MgHfIrZn (space group F-43m, no. 216) | r2SCAN meta-GGA (remark: metallic, and in good metals electrons carry most of the heat) | Wiedemann–Franz estimate of κ<sub>e</sub> at T = 300 K: 27 W m-1 K-1 | bulk/shear modulus ratio: 2.64 | compressional wave velocity: 4.34 km/s | v<sub>t</sub>: 2.18 km/s | average elastic wave velocity v<sub>m</sub>: 2.44 km/s | Debye temperature θ<sub>D</sub>: 286 K | amorphous limit of the lattice thermal conductivity: 0.75 W m-1 K-1
Zr<sub>4</sub>GaGeC<sub>2</sub> (space group P-6m2, no. 187) | r2SCAN meta-GGA (remark: metallic, and in good metals electrons carry most of the heat) | electronic thermal conductivity at 300 K from the Wiedemann–Franz law (PBEsol): 29 W m-1 K-1 | bulk/shear modulus ratio: 1.52 | compressional wave velocity: 6.42 km/s | v<sub>t</sub>: 3.80 km/s | average elastic wave velocity v<sub>m</sub>: 4.21 km/s | Debye temperature θ<sub>D</sub>: 490 K | amorphous limit of the lattice thermal conductivity: 1.2 W m-1 K-1
TiV<sub>2</sub>Ir (space group P4<sub>2</sub>/mmc, no. 131) | r2SCAN meta-GGA (remark: metallic, and in good metals electrons carry most of the heat) | Wiedemann–Franz estimate of κ<sub>e</sub> at T = 300 K: 25 W m-1 K-1 | bulk/shear modulus ratio: 2.17 | compressional wave velocity: 5.98 km/s | v<sub>t</sub>: 3.19 km/s | average elastic wave velocity v<sub>m</sub>: 3.57 km/s | Debye temperature θ<sub>D</sub>: 439 K | amorphous limit of the lattice thermal conductivity: 1.2 W m-1 K-1
ScNi<sub>4</sub>Ga (space group Cmmm, no. 65) | r2SCAN meta-GGA (remark: metallic, and in good metals electrons carry most of the heat) | Wiedemann–Franz estimate of κ<sub>e</sub> at T = 300 K: 49 W m-1 K-1 | bulk/shear modulus ratio: 2.17 | compressional wave velocity: 6.04 km/s | v<sub>t</sub>: 3.23 km/s | average elastic wave velocity v<sub>m</sub>: 3.60 km/s | Debye temperature θ<sub>D</sub>: 456 K | amorphous limit of the lattice thermal conductivity: 1.3 W m-1 K-1
Bi4Sb3Te (space group Pm) | r2SCAN+rVV10 (remark: metallic, and in good metals electrons carry most of the heat) | r²SCAN Wiedemann-Franz electronic thermal conductivity κ<sub>el</sub> at 300 K: 7.7 W m-1 K-1 | bulk/shear modulus ratio: 2.79 | compressional wave velocity: 2.65 km/s | v<sub>t</sub>: 1.30 km/s | average elastic wave velocity v<sub>m</sub>: 1.46 km/s | Debye temperature θ<sub>D</sub>: 137 K | amorphous limit of the lattice thermal conductivity: 0.29 W m-1 K-1
GaZr<sub>3</sub>N<sub>2</sub> (space group P6<sub>3</sub>/mmc, no. 194) | r2SCAN meta-GGA (remark: metallic, and in good metals electrons carry most of the heat) | Wiedemann–Franz estimate of κ<sub>e</sub> at T = 300 K: 11 W m-1 K-1 | bulk/shear modulus ratio: 1.59 | compressional wave velocity: 6.90 km/s | v<sub>t</sub>: 4.03 km/s | average elastic wave velocity v<sub>m</sub>: 4.47 km/s | Debye temperature θ<sub>D</sub>: 543 K | amorphous limit of the lattice thermal conductivity: 1.4 W m-1 K-1
Ba<sub>2</sub>Zn<sub>2</sub>SnSi (space group P-6m2, no. 187) | r2SCAN meta-GGA (remark: metallic, and in good metals electrons carry most of the heat) | electronic thermal conductivity at 300 K from the Wiedemann–Franz law (PBEsol): 12 W m-1 K-1 | bulk/shear modulus ratio: 1.49 | compressional wave velocity: 3.99 km/s | v<sub>t</sub>: 2.37 km/s | average elastic wave velocity v<sub>m</sub>: 2.63 km/s | Debye temperature θ<sub>D</sub>: 253 K | amorphous limit of the lattice thermal conductivity: 0.51 W m-1 K-1
Sc<sub>2</sub>MgIn (space group Fm-3m, no. 225) | r2SCAN meta-GGA (remark: metallic, and in good metals electrons carry most of the heat) | Wiedemann–Franz estimate of κ<sub>e</sub> at T = 300 K: 29 W m-1 K-1 | bulk/shear modulus ratio: 2.18 | compressional wave velocity: 4.95 km/s | v<sub>t</sub>: 2.64 km/s | average elastic wave velocity v<sub>m</sub>: 2.95 km/s | Debye temperature θ<sub>D</sub>: 312 K | amorphous limit of the lattice thermal conductivity: 0.72 W m-1 K-1
YCuP (space group P-6m2, no. 187) | r2SCAN meta-GGA (remark: metallic, and in good metals electrons carry most of the heat) | Wiedemann–Franz estimate of κ<sub>e</sub> at T = 300 K: 23 W m-1 K-1 | bulk/shear modulus ratio: 1.45 | compressional wave velocity: 6.22 km/s | v<sub>t</sub>: 3.73 km/s | average elastic wave velocity v<sub>m</sub>: 4.13 km/s | Debye temperature θ<sub>D</sub>: 473 K | amorphous limit of the lattice thermal conductivity: 1.1 W m-1 K-1
BaCu<sub>2</sub>P<sub>2</sub> (space group I4/mmm, no. 139) | r2SCAN meta-GGA (remark: metallic, and in good metals electrons carry most of the heat) | Wiedemann–Franz estimate of κ<sub>e</sub> at T = 300 K: 28 W m-1 K-1 | bulk/shear modulus ratio: 1.90 | compressional wave velocity: 4.66 km/s | v<sub>t</sub>: 2.59 km/s | average elastic wave velocity v<sub>m</sub>: 2.88 km/s | Debye temperature θ<sub>D</sub>: 320 K | amorphous limit of the lattice thermal conductivity: 0.76 W m-1 K-1
PtGaGe (space group F-43m) | r2SCAN meta-GGA (remark: metallic, and in good metals electrons carry most of the heat) | Wiedemann–Franz estimate of κ<sub>e</sub> at T = 300 K: 50 W m-1 K-1 | bulk/shear modulus ratio: 5.55 | compressional wave velocity: 3.95 km/s | v<sub>t</sub>: 1.51 km/s | average elastic wave velocity v<sub>m</sub>: 1.71 km/s | Debye temperature θ<sub>D</sub>: 195 K | amorphous limit of the lattice thermal conductivity: 0.57 W m-1 K-1
TiPd2Pt (space group P4/mmm) | r2SCAN meta-GGA (remark: metallic, and in good metals electrons carry most of the heat) | Wiedemann–Franz estimate of κ<sub>e</sub> at T = 300 K: 65 W m-1 K-1 | bulk/shear modulus ratio: 2.09 | compressional wave velocity: 5.30 km/s | v<sub>t</sub>: 2.87 km/s | average elastic wave velocity v<sub>m</sub>: 3.20 km/s | Debye temperature θ<sub>D</sub>: 388 K | amorphous limit of the lattice thermal conductivity: 1.0 W m-1 K-1
SrPtGe<sub>3</sub> (space group I4mm, no. 107) | r2SCAN meta-GGA (remark: metallic, and in good metals electrons carry most of the heat) | Wiedemann–Franz estimate of κ<sub>e</sub> at T = 300 K: 34 W m-1 K-1 | bulk/shear modulus ratio: 2.30 | compressional wave velocity: 4.18 km/s | v<sub>t</sub>: 2.19 km/s | average elastic wave velocity v<sub>m</sub>: 2.45 km/s | Debye temperature θ<sub>D</sub>: 266 K | amorphous limit of the lattice thermal conductivity: 0.63 W m-1 K-1; vs observed: Debye temperature 271 K (polycrystal, calorimetric, low-temperature heat capacity)
NiAs-type AlP (space group P63/mmc), at 300 K | r2SCAN meta-GGA (remark: metallic, and in good metals electrons carry most of the heat; the lattice part leaves out scattering by electrons, so may be too high) | Wiedemann–Franz estimate of κ<sub>e</sub> at T = 300 K: 21 W m-1 K-1 | κ<sub>ph</sub> ∥ a: 7.1 W m-1 K-1 | κ<sub>L</sub> along b: 7.1 W m-1 K-1 | κ<sub>L</sub>,c: 9.6 W m-1 K-1; vs observed: AlP (sphalerite, F-43m): thermal conductivity 92 W/(m K) (300 K); AlP (zincblende, F-43m): thermal conductivity 0.9 W/(cm K)
RhIn3 (space group P42/mnm), at 300 K | r2SCAN meta-GGA (remark: metallic, and in good metals electrons carry most of the heat; the lattice part leaves out scattering by electrons, so may be too high) | Wiedemann–Franz estimate of κ<sub>e</sub> at T = 300 K: 10 W m-1 K-1 | lattice thermal conductivity: 1.1 W m-1 K-1 | κ<sub>lat</sub> without phonon-isotope scattering: 1.1 W m-1 K-1 | κ<sub>lat</sub> (grain size 100 nm): 0.92 W m-1 K-1 | lattice thermal diffusivity: 0.59 mm²/s | constant-volume heat capacity: 1.81 MJ/(m³ K) | mode-heat-capacity-weighted average anharmonic linewidth as a percentage of frequency: 4.4
SrCuIn<sub>3</sub> (space group I4mm, no. 107) | r2SCAN meta-GGA (remark: metallic, and in good metals electrons carry most of the heat) | Wiedemann–Franz estimate of κ<sub>e</sub> at T = 300 K: 59 W m-1 K-1 | bulk/shear modulus ratio: 2.00 | compressional wave velocity: 3.66 km/s | v<sub>t</sub>: 2.00 km/s | average elastic wave velocity v<sub>m</sub>: 2.23 km/s | Debye temperature θ<sub>D</sub>: 228 K | amorphous limit of the lattice thermal conductivity: 0.50 W m-1 K-1
AlB2-type MnB<sub>2</sub> | r2SCAN meta-GGA (remark: metallic, and in good metals electrons carry most of the heat) | electronic thermal conductivity at 300 K from the Wiedemann–Franz law (PBEsol): 27 W m-1 K-1 | bulk/shear modulus ratio: 1.18 | compressional wave velocity: 8.81 km/s | v<sub>t</sub>: 5.55 km/s | average elastic wave velocity v<sub>m</sub>: 6.11 km/s | Debye temperature θ<sub>D</sub>: 914 K | amorphous limit of the lattice thermal conductivity: 2.8 W m-1 K-1; vs observed: Debye temperature 630 K (calorimetric, low-temperature heat capacity)
LaPdSi (space group I4<sub>1</sub>md, no. 109) | r2SCAN meta-GGA (remark: metallic, and in good metals electrons carry most of the heat) | Wiedemann–Franz estimate of κ<sub>e</sub> at T = 300 K: 8.9 W m-1 K-1 | bulk/shear modulus ratio: 3.00 | compressional wave velocity: 4.60 km/s | v<sub>t</sub>: 2.21 km/s | average elastic wave velocity v<sub>m</sub>: 2.49 km/s | Debye temperature θ<sub>D</sub>: 262 K | amorphous limit of the lattice thermal conductivity: 0.63 W m-1 K-1
ZrTiSi<sub>4</sub> (space group Amm2, no. 38) | r2SCAN meta-GGA (remark: metallic, and in good metals electrons carry most of the heat) | Wiedemann–Franz estimate of κ<sub>e</sub> at T = 300 K: 33 W m-1 K-1 | bulk/shear modulus ratio: 1.24 | compressional wave velocity: 7.82 km/s | v<sub>t</sub>: 4.87 km/s | average elastic wave velocity v<sub>m</sub>: 5.37 km/s | Debye temperature θ<sub>D</sub>: 641 K | amorphous limit of the lattice thermal conductivity: 1.6 W m-1 K-1
thulium cobalt germanide (TmCo2Ge2) (space group I4/mmm) | r2SCAN meta-GGA (remark: metallic, and in good metals electrons carry most of the heat) | electronic thermal conductivity at 300 K from the Wiedemann–Franz law (PBEsol): 42 W m-1 K-1 | bulk/shear modulus ratio: 1.44 | compressional wave velocity: 4.91 km/s | v<sub>t</sub>: 2.95 km/s | average elastic wave velocity v<sub>m</sub>: 3.26 km/s | Debye temperature θ<sub>D</sub>: 391 K | amorphous limit of the lattice thermal conductivity: 0.98 W m-1 K-1
Sc<sub>8</sub>CN<sub>3</sub> (space group R-3m, no. 166) | r2SCAN meta-GGA (remark: metallic, and in good metals electrons carry most of the heat) | Wiedemann–Franz estimate of κ<sub>e</sub> at T = 300 K: 28 W m-1 K-1 | bulk/shear modulus ratio: 1.68 | compressional wave velocity: 7.23 km/s | v<sub>t</sub>: 4.16 km/s | average elastic wave velocity v<sub>m</sub>: 4.62 km/s | Debye temperature θ<sub>D</sub>: 543 K | amorphous limit of the lattice thermal conductivity: 1.3 W m-1 K-1
WAl (space group P4/nmm) | r2SCAN meta-GGA (remark: metallic, and in good metals electrons carry most of the heat) | Wiedemann–Franz estimate of κ<sub>e</sub> at T = 300 K: 52 W m-1 K-1 | bulk/shear modulus ratio: 1.61 | compressional wave velocity: 5.66 km/s | v<sub>t</sub>: 3.30 km/s | average elastic wave velocity v<sub>m</sub>: 3.66 km/s | Debye temperature θ<sub>D</sub>: 438 K | amorphous limit of the lattice thermal conductivity: 1.1 W m-1 K-1
PtSbTe (space group Pmn2<sub>1</sub>, no. 31) | r2SCAN+rVV10 (remark: metallic, and in good metals electrons carry most of the heat) | r²SCAN Wiedemann-Franz electronic thermal conductivity κ<sub>el</sub> at 300 K: 23 W m-1 K-1 | bulk/shear modulus ratio: 3.40 | compressional wave velocity: 3.83 km/s | v<sub>t</sub>: 1.76 km/s | average elastic wave velocity v<sub>m</sub>: 1.99 km/s | Debye temperature θ<sub>D</sub>: 203 K | amorphous limit of the lattice thermal conductivity: 0.48 W m-1 K-1
Y3MgN (space group Pm-3m) | r2SCAN meta-GGA (remark: metallic, and in good metals electrons carry most of the heat) | Wiedemann–Franz estimate of κ<sub>e</sub> at T = 300 K: 5.1 W m-1 K-1 | bulk/shear modulus ratio: 1.41 | compressional wave velocity: 5.81 km/s | v<sub>t</sub>: 3.51 km/s | average elastic wave velocity v<sub>m</sub>: 3.88 km/s | Debye temperature θ<sub>D</sub>: 404 K | amorphous limit of the lattice thermal conductivity: 0.88 W m-1 K-1